| formula | symmetry | system | functional | remark | result | observed |
|---|---|---|---|---|---|---|
| RbNbB2O6 | #31 | - | r2SCAN | - | percent change in lattice parameter a per 1% change in volume 0.20; relative change in lattice constant b (%) for a volume expansion of 1% 0.28; percentage lattice strain Δc/c at 1% volume dilatation 0.53 | - |
| CsAu(NH3) | C2/c | - | r2SCAN | - | effective mass of electrons 0.63 mₑ | - |
| RhPd2Sn2 | Cmc21 | - | r2SCAN | - | reflectivity at 450 nm 48 %; reflectivity at 550 nm 52 %; reflectivity at 633 nm 54 %; reflectivity at 650 nm 54 % | - |
| Ag2PuI6 | #146 | - | r²SCAN+rVV10 | - | m(Pu) 4.43 μB | - |
| Ca3Zn2In | #123 | - | r2SCAN | metallic, and in good metals electrons carry most of the heat | K/G 1.50; longitudinal elastic wave velocity (vl) 4.23 km/s; shear wave velocity 2.51 km/s; vm 2.78 km/s; ΘD 280 K; κph,min 0.59 W/mK | - |
| Hf2Ga3 contact to c-BN(001) | - | - | r²SCAN with HSE06 band edges | this method failed its lab check | Schottky barrier to the conduction band 2.65 eV; Schottky barrier to the valence band 3.14 eV | - |
| Hf6FeP2 | #189 | - | r2SCAN | - | atomic volume 17.9 Å3/atom | - |
| pyrite-type GeN2 | Pa-3 | - | r2SCAN | - | cell parameter a 4.683 angstrom; calculated density 6.509 g/cm^3; mean nearest-neighbour (NN) spacing 1.641 angstrom | a = 4.67 Å |
| Y2Au2Sn | #136 | - | r2SCAN | - | Im ε_inter at ħω = 3 eV 13; Im ε_inter at ħω = 5 eV 5.6 | - |
| Ba3DyPu2O9 | #164 | - | HSE06 | 4f levels left out | computed smallest direct band-gap energy Eg,dir 2.43 eV | - |
| CaPdGe | #194 | - | MACE-MPA-0 (machine-learned potential) | - | lowest zone-centre optic mode frequency (negative when imaginary) 55.16 cm^-1 | - |
| Ag4P2S7 | #15 | interstitial Li atom (Li_i), in the growth that favours it most | r²SCAN with HSE06 band edges | further charges may be stable | midgap formation energy 1.49 eV | - |
| Ti4Nb4Pt | #69 | - | r2SCAN | - | density of states at the Fermi level 1.00 per eV per atom | - |
| Ba4As2O | I4mm | - | MACE-MPA-0 (machine-learned potential) | - | atomic volume 34.0 Å3/atom | - |
| W2MoTe2Se2S2 | #156 | - | r²SCAN+rVV10 | - | energy above hull (E_hull) 97 meV per atom; cohesive energy (E_coh) 4.89 eV atom⁻¹; calculated density 7.93 g/cm^3; DFT+SOC formation energy -0.496 eV atom⁻¹ | - |
| PdSeO4 | C2/c | Nd dopant on a Pd site | r²SCAN with HSE06 band edges | 4f levels left out | ε(+/-) − Ev 1.84 eV; Ec − ε(+/-) 1.46 eV | - |
| NaScV2O6 | Pmc21 | double counting: following, bands: r2scan, kelvin: 600 | r²SCAN+DMFT at 600 K | - | magnetic-ion contribution to the states at the poorer edge of the DMFT gap (0 if there is no gap or a wide band sets it) 0.00 % | - |
| TiTaCo2Ge2 | #99 | - | SevenNet-0 (machine-learned potential) | doubtful: it relaxed to a cell whose proportions differ from the given one's by over 8%; without LO-TO splitting | highest phonon wavenumber at q = 0 (without LO–TO splitting) 258 cm^-1 | - |
| YCuSb2 | #129 | - | r2SCAN | - | L* value 75; CIELAB red-green coordinate a* 2; CIELAB b* (+ yellow, − blue) 0.00; CIELAB chroma C* 2 | - |
| Mo3Fe8Ir | #156 | - | r²SCAN + spin-orbit coupling | - | spin-only saturation magnetization μ₀M_s 1.53 T | - |
| Mg6ZnVO8 | P4/mmm | - | r²SCAN+U | - | nearest-neighbour Mg–O distance 2.07 angstrom; nearest-neighbour V–O distance 2.12 angstrom; nearest-neighbour Zn–O distance 2.12 angstrom | - |
| BaAl2O(BO3)2 | #155 | Al-site Si (SiAl) | r²SCAN with HSE06 band edges | - | ε(+/0) − Ev 4.99 eV; Ec − ε(+/0) 1.39 eV | - |
| Hf2VIr3 (11-20) surface | #166 | - | r2SCAN | - | surface energy γ 2.56 J m⁻² | - |
| Bi2WO6 | #36 | conduction electrons | r²SCAN + spin-orbit coupling | - | (S²σ/τ)_max at T = 300 K 6.6 ×10¹⁰ W/(m K² s) | - |